DFT results

r²SCAN predicts that orthorhombic intermetallic LaZn5Ga7 (#44) has a La 5d partial density of states at the Fermi level per eV per La atom of 0.44, a La 4f partial density of states at the Fermi level per eV per La atom of 0.20, a Zn 3d partial density of states at the Fermi level per eV per Zn atom of 0.012, a Ga 4s partial density of states at the Fermi level per eV per Ga atom of 0.11 and a Ga 4p partial density of states at the Fermi level per eV per Ga atom of 0.25. PET-OMat-S+D3(BJ) (machine-learned potential) gives rhombohedral Mg2HgZn2Se5 (magnesium mercury zinc selenide) (#160) a formation energy from the elements of -0.8 eV per atom. r2SCAN+rVV10 shifted to the HSE06 gap predicts that triclinic C15H12CrN2O2S2 (#2) has an energy at which direct absorption first reaches 1 per micrometre of 3.15 eV, a theoretical energy difference ΔE (absorption onset minus band gap) of 0.10 eV, an energy at which direct absorption first reaches 10 per micrometre of 3.43 eV, an optical absorption coefficient for vertical transitions at a wavelength of 589 nm of 0.00 per μm and a theoretical maximum power conversion efficiency of a 0.5 μm thick solar cell from direct absorption of 2.8 %. SOGGA predicts that chlorine incorporated on the selenium sublattice (site 1 of 8) in monoclinic Cd7ZnSe8 (cadmium zinc selenide) (#8) (1/16 substitution) has a theoretical largest eigenvalue gap in the neighborhood of the Fermi level of 0.409 eV and a theoretical HOMO-LUMO gap of 0.000 eV. AM05 predicts that Cu3Au-type PdCu3 has a formation energy from the elements of -0.1 eV per atom. r²SCAN predicts that monoclinic Li2SrNpSe4 (lithium strontium neptunium selenide) (#10) has an energy separation to the next valence band of the same spin of 0.03 eV. HSE06 gives SrCaO2 (I41/amd) a theoretical smallest valence-to-conduction band separation at the same k-point of 5.02 eV and a theoretical band gap including spin-orbit coupling of 4.99 eV. r²SCAN predicts that trigonal CsNaThF6 (cesium sodium thorium fluoride) (#147) has an EFG tensor eigenvalue V_zz for Cs of -3.97 ×10²¹ V/m², an asymmetry parameter of the electric field gradient at Cs of 0.00, a magnitude of the Cs quadrupole coupling constant of 0.329 MHz, a position of the highest-frequency peak in the cesium NQR spectrum of 0.070 MHz, an EFG tensor eigenvalue V_zz for Na of 1.59 ×10²¹ V/m² and an asymmetry parameter of the electric field gradient at Na of 0.00. HSE06+D3 gives monoclinic Ga3Se2S (#12) a volume per atom of 23 Å3/atom. HISS gives rutile IrO2 ([110], [001] shear strain component = +2.25%) an electronic density of states near the Fermi level (within about 0.2 eV) of 0.362 states/eV per atom, an energy relative to the unstrained structure of 2.106 meV per atom and a shear stress of 2.869 GPa. r²SCAN gives tetragonal Mg2Pt4AlSi3 (magnesium platinum aluminum silicide) (#115) a volume per atom of 16 Å3/atom. r²SCAN gives rhombohedral intermetallic Zr4Ru2Rh (#166) a real part of the dielectric constant at a wavelength of 633 nm of 0.88 and an imaginary part of the dielectric function at 633 nm of 20. r²SCAN predicts that Tb3AlC (Pm-3m) has an EFG tensor eigenvalue V_zz for Al of 0.00 ×10²¹ V/m² and an EFG tensor eigenvalue V_zz for C of 0.00 ×10²¹ V/m². r²SCAN predicts that nitrogen incorporated on the oxygen sublattice next to sulfur incorporated on the oxygen sublattice in α-quartz SiO2 has an E(+1/0) - E_VBM of 2.07 eV and an acceptor ionization energy (0/−1) of 2.92 eV. r2SCAN+rVV10 and r2SCAN predicts that orthorhombic BaSrMgSbAs (#36) has an elastic stiffness C11 of 71.9 GPa, an elastic stiffness C12 of 18.5 GPa, an elastic stiffness C13 of 28.4 GPa, an elastic stiffness C22 of 53.9 GPa, an elastic stiffness C23 of 26.4 GPa and an elastic stiffness C33 of 68.9 GPa. r²SCAN gives orthorhombic BaYAuSi3 (barium yttrium gold silicide) (#69) an unscreened plasma frequency of 2.87 eV, an rms Fermi velocity ⟨v_F²⟩^(1/2) of 4.26 ×10⁵ m/s, a figure of merit ρ_0λ of 26.3 ×10⁻¹⁶ Ω m², a plasma frequency along the direction where it is lowest of 2.56 eV, a largest principal value of ω_p of 3.05 eV and an electrical resistivity times electron mean free path (ρ·λ) for transport along the best axis of 23.7 ×10⁻¹⁶ Ω m². a dielectric-dependent hybrid + SOC gives β-Al1.25In0.25Ga0.5O3/β-Ga2O3 on β-Ga2O3(−201) (remark: this method failed a lab check: barrier for holes) a valence band offset (β-Al1.25In0.25Ga0.5O3 relative to β-Ga2O3) of -0.130 eV. Boltzmann equation in r2SCAN+U gives monoclinic SrMoO4 (strontium molybdenum oxide) (#14) (temperature: 300) an average lattice thermal conductivity at 300 K from the Boltzmann transport equation with r2SCAN+U of 1.12 W/(m·K), a r2SCAN+U BTE phonon thermal conductivity κ_ph in the direction of poorest heat conduction at 300 K of 0.90 W/(m·K), a ratio of κ_ph along the most conductive direction to that along the least conductive (300 K, Boltzmann equation, r²SCAN+U) of 1.44, an average frequency-normalised phonon broadening at 300 K at the r2SCAN+U level of 4.4 % and a fraction of the lattice thermal conductivity from wave-like tunneling at 300 K in r2SCAN with a Hubbard U correction of 45 %. Experiment gives SrMoO4 (tetragonal, I41/a) a thermal conductivity of 4 W/(m K) (single crystal, along a, 300 K). PBEsol predicts that monoclinic Dy2Si2O7 (#12) has a net magnetization of 0.9 μB/atom. r²SCAN gives a (20-1)-oriented surface of monoclinic Sc2FeGe2 (scandium iron germanide) (#12) (terminated by Sc over Ge) a workfunction of 3.2 eV. r2SCAN, with independent particles gives hexagonal Dy2PbN (dysprosium lead nitride) (#194) a k (film, λ = 365 nm) of 2.10 and a Re(ñ) of the film at 365 nm of 1.83. HSE06 predicts that Sr3Si4 (P42/mnm) has a theoretical band gap of 0.4 eV. PBEsol + SOC predicts that pyrite-type PdSb2 has an electrical resistivity at 300 K of 37 μΩ-cm. In the lab, it shows a resistivity of 75.9 μΩ cm (pyrite-type cubic, single crystal, 300 K, four-probe resistivity). r2SCAN+rVV10 gives monoclinic Ni3PdSe8 (nickel palladium selenide) (#12) a colour parameter L* of 79, a CIE a* of -2, a yellowness (b*) of 2 and a chroma (C*_ab) of 2. PBEsol gives CuAgSiSSe2 (P21) an onset of the high-absorption region (α ≥ 10/μm) of 1.731 eV, a reflectance R at λ = 589 nm of 33.01 %, a 589 nm refractive index of 3.427, a k (589 nm) of 0.931, a 193 nm refractive index of 2.059 and a k (193 nm) of 1.736. r²SCAN gives a self-trapped hole in gamma-Ca2SiO4 (Pnma) an energy gain upon self-trapping of 0.75 eV, a height of the level above the top of the valence band of 2.14 eV, a distortion energy E_dist of 1.39 eV and a barrier height for site-to-site hopping of 0.38 eV. r2SCAN+rVV10 predicts that monoclinic intermetallic Ni4LiCu (#10) has a volume per atom of 11 Å3/atom. r2SCAN+U gives triclinic BiFeVO5 (bismuth iron vanadium oxide) (#2) an electron effective mass m_n* (density of states) of 5.8 m_0, a N_C (300 K) of 3.5e+20 per cm³, an energy offset of the next same-spin conduction band of 0.04 eV, an effective mass (holes) of 18 m_0, a m*_DOS,h of 10 m_0 and an effective valence band density of states (300 K) of 8e+20 per cm³. r2SCAN+rVV10 gives monoclinic HgInS (mercury indium sulfide) (#12) an effective hole mass along a direction 4° from the a axis of 0.17 m_0, a hole effective mass at 4° from the normal to the ab plane of 0.30 m_0 and a hole effective mass along the b axis of 0.65 m_0. r2SCAN + SOC gives In5As3S3 (Pmm2) (remark: The undoped crystal's own electrons and holes change the coefficient by 10 μV/K or more up to 10¹⁸ per cm³ at 900 K, and the second set's often at heavier doping and lower temperature too. Those values hang on the gap, and on giving electrons and holes the same relaxation time. r2SCAN usually makes a gap too narrow. HSE06 gives these bands a gap of 0.98 eV) a S (undoped, τ ∝ 1/DOS, 600 K) of -537 uV/K and a S (undoped, τ ∝ 1/DOS, 900 K) of -363 uV/K. r2SCAN+U predicts that rhombohedral SrNi3(CO3)4 (#155) has a Curie–Weiss θ of 1.4 K. r²SCAN predicts that rhombohedral ZnPtF6 (zinc platinum fluoride) (#148) has a lattice thermal conductivity along the a axis at 300 K from the Boltzmann transport equation with r2SCAN of 5.99 W/(m·K), a component of the lattice thermal conductivity tensor along b at 300 K (DFT-r2SCAN, BTE) of 5.99 W/(m·K), a c-axis lattice thermal conductivity at 300 K from the Boltzmann transport equation with r2SCAN of 8.59 W/(m·K), a phonon mean free path at which the normalized cumulative κ_L reaches 0.5 (BTE with r2SCAN, T = 300 K) of 23.0 nm, a mean κ_lat at 300 K with no phonon–isotope scattering (r2SCAN phonon BTE) of 6.88 W/(m·K) and a relative weight of four-phonon processes in the scattering of heat-conducting phonons at 300 K (r2SCAN Boltzmann transport) of 9.3 %.